We ran DFT (r2SCAN) on Al3Cu3Ti2 (Pmmm) and found that its volume is 14.1 Å3/atom.
When Ba2IrPd3Sn4 (P-4m2) is calculated with DFT (r2SCAN), the volume is 24.2 Å3/atom.
When Ge2V2W (P4/mbm) is calculated with HSEsol, the volume is 13.8 Å3/atom.
We ran DFT (r2SCAN) on Ba2SnWO6 (R-3) and found that its volume is 15.8 Å3/atom.
We ran r²SCAN+rVV10 on C18H10F2N2O4 (P-1) and found that its volume is 10.0 Å3/atom. When C18H10F2N2O4 (P-1) is measured, the volume is 10.92 Å³/atom (293 K, diffraction).
When GeZr (Cmcm) (nonmagnetic calculation) is calculated with DFT (r2SCAN), the volume is 18.8 Å3/atom.
We ran vdW-DF2 on AgAsSe2 (R-3m) and found that its volume is 24.7 Å3/atom. In the lab, AgAsSe2 (R-3m) shows a volume of 22.54 Å³/atom (diffraction).
We ran PET-OMat-S (machine-learned potential) on AsGa4N2P (Cm) and found that its volume is 16.7 Å3/atom.
When CrEuO6Po (P-31c) is calculated with DFT (r2SCAN), the volume is 13.4 Å3/atom.
We ran DFT (r2SCAN) on Sn2Ta3V3 (R32) and found that its volume is 17.0 Å3/atom.
We ran DFT (r2SCAN) on monoclinic As2Zn and found that its volume is 23.3 Å3/atom. When it is measured, the volume is 23.29 Å³/atom (diffraction).
We ran DFT (r2SCAN) on Ge2LaLi (Pnma) and found that its volume is 21.6 Å3/atom. Measurements on Ge2LaLi (Pnma) find a volume of 21.35 Å³/atom (200 K, diffraction).
We ran hybrid DFT (HSE06) on AuAgIn (F-43m) and found that its volume is 22.6 Å3/atom.
We ran DFT (r2SCAN) on F3HHg (P2_1/c) and found that its volume is 12.4 Å3/atom.
We ran r²SCAN+D3(BJ) on BrCl2NbO (C2/m) (external pressure of 4 GPa) and found that its volume is 20.8 Å3/atom.
We ran CHGNet 0.3.0 (machine-learned potential) on Co4Ir3Ti (I4/mmm) (external pressure of 9 GPa) and found that its volume is 12.3 Å3/atom.